Calculated properties

1. chalcopyrite cadmium tin diphosphide (space group #122), +2% (100) biaxial strain: PBEsol theoretical direct band gap 0.238 eV; vs measured: unstrained CdSnP2 (chalcopyrite, I-42d): band gap = 1.17 eV (direct, lowest interband transition A)
2. zinc pyrosulfate (space group #2): HSE06 theoretical direct band gap 6.933 eV
3. In₃Al₂PSb₄ (space group #160), +1% (0001) biaxial strain: PBE0 theoretical direct band gap 0.918 eV
4. In₇GaSe₄S₄ (space group #156), -1.5% (0001) biaxial strain: GW (G0W0 from r²SCAN) theoretical direct band gap 1.851 eV
5. C₈H₁₄O₆Te₂ (space group #2): HSE06+D3 theoretical direct band gap 5.163 eV
6. tetragonal silicon(IV) sulfide, +1.5% axial strain in the [110] direction: HSE06 theoretical direct band gap 4.394 eV
7. CuCNSe (space group #160): DD-r²SCANH theoretical direct band gap 3.914 eV
8. (100) K₂CdSnS₄ surface (space group #5), 17.7 Å thick film: PBEsol theoretical direct band gap 1.852 eV
9. Al₇N₃Sb₄ (space group #146): AM05 theoretical direct band gap 0.926 eV
10. Ba₂LaNbO₆ (space group #12): LC-ωPBE theoretical direct band gap 10.17 eV
11. CuPS₃ (space group #136), +3.6% axial strain in the [001] direction: DD-r²SCANH theoretical direct band gap 2.482 eV; vs measured: unstrained CuPS3 (P42/mnm): band gap = 2.2 eV (298 K, UV-vis diffuse reflectance)
12. OsBiSe (space group P21/c), (010) surface, 12.8 Å film: HSE06 theoretical direct band gap 0.838 eV
13. double perovskite NaLa₂TaO₆, sheared by +1.5% between the [010] and [100] axes: PBEsol theoretical direct band gap 4.101 eV
14. Pb₂SeS (space group #123): HSE06 theoretical direct band gap 0.694 eV; vs measured: PbS0.5Se0.5 (alloy, Fm-3m): band gap = 0.33 eV (300 K)
15. LiRhS₂ (space group #164): LDA theoretical direct band gap 0.907 eV
16. In₃P₂As (space group #115): HSE06 theoretical direct band gap 1.042 eV